Calculated properties

In5P3AsSb in Cm, +2.25% biaxial strain in the (001) plane by evGW@r²SCAN → calculated E_gap 0.46 eV
tetragonal MoW2Nb3 in P4mm, (110) surface plane, thickness t = 9.0 Å by hybrid DFT (HSE06) → calculated E_gap 0.00 eV
CdZnSb2 in P21/c by r²SCAN+rVV10 → calculated E_gap 0.27 eV
monoclinic CsLaN4H8 in Cc by DFT (r2SCAN) → calculated E_gap 3.10 eV
monoclinic GaIn2P2As in Cm by evGW0@r²SCAN → calculated E_gap 1.26 eV
orthorhombic MnRb2Br4 in Fmmm, ε_[001] = +1%, uniaxial by DFT (r2SCAN) → calculated E_gap 3.41 eV
tetragonal IrRhYGe2 in I-4m2 by DFT (r2SCAN) → calculated E_gap 0.00 eV
rhombohedral TlK2AsI6 in R3 by hybrid DFT (HSE06) → calculated E_gap 1.87 eV
Sr4In2Ga in R-3m by HSEsol → calculated E_gap 0.00 eV
wurtzite-derived Mg2PN3, +1.2% equibiaxial strain in (100) by DD-r²SCANH → calculated E_gap 5.98 eV [experiment: unstrained Mg2PN3 (Cmc21): band gap = 5.0 eV (powder, diffuse reflectance)]
monoclinic GaIn7S8 in Pm by DD-RSH-CAM with spin-orbit coupling → calculated E_gap 2.17 eV
monoclinic Al2Rb3P3 in P21/m by hybrid DFT (HSE06) → calculated E_gap 2.36 eV
Cu2AuGaTe4 in I-42m by r²SCAN+rVV10 → calculated E_gap 0.00 eV
tetragonal MnZnS2 in P-4m2 by hybrid DFT (HSE06) → calculated E_gap 3.46 eV
Mg2STe in P3m1 by DFT-PBEsol → calculated E_gap 1.45 eV
rhombohedral Zn3Mg4O7 in R3m, (11-20) biaxial strain, ε∥ = -4.5%, ε⊥ = 0 by DFT-PBEsol → calculated E_gap 2.77 eV
VMoO5 in P4/n by DFT-PBE → calculated E_gap 0.71 eV [experiment: optical gap = 0.9 eV (direct allowed plot, lower of two edges, photoacoustic spectroscopy)]
tetragonal Ag5HfMg4 in P4/mmm by DFT-PBEsol → calculated E_gap 0.00 eV
trigonal ZnBi2O6 in P-31m by hybrid DFT (HSE06) → calculated E_gap 1.16 eV [experiment: ZnBi2O6 (P42/mnm): band gap = 1.8 eV (approximate, n-type conducting)]
rhombohedral KH3Cl4 in R-3c by DFT (r2SCAN) → calculated E_gap 6.39 eV
cubic BiLa3O6 in Ia-3 by hybrid DFT (HSE06) → calculated E_gap 3.51 eV
Sr2FeReO6 in C2/m by r²SCAN+U → calculated E_gap 0.00 eV
monoclinic ZnPbP2O7 in P21/c by hybrid DFT (HSE06) → calculated E_gap 5.84 eV
monoclinic Ge2OF2 in C2/m by GW (G0W0@r²SCAN) → calculated E_gap 5.38 eV
orthorhombic ZrMnSr2Se5 in Cmc21 by hybrid DFT (HSE06) → calculated E_gap 1.24 eV
orthorhombic Sc2MgO4 in Cmce by hybrid DFT (HSE06) → calculated E_gap 5.20 eV
rhombohedral Sc4Sr2BaO9 in R-3m by TM → calculated E_gap 2.46 eV
orthorhombic Zn3STe2 in C222, atomic ordering with C222 symmetry by hybrid DFT (HSE06) → calculated E_gap 1.18 eV
AgTaWO6 in R3 by hybrid DFT (HSE06) → calculated E_gap 3.17 eV
trigonal Cu3CsS2 in P-3m1 by r²SCAN+rVV10 → calculated E_gap 1.64 eV
YInSc2Al2N6 in Cm by hybrid DFT (HSE06) → calculated E_gap 2.20 eV
CoIn7Ga8Al16O48 in C2 by hybrid DFT (HSE06) → calculated E_gap 2.09 eV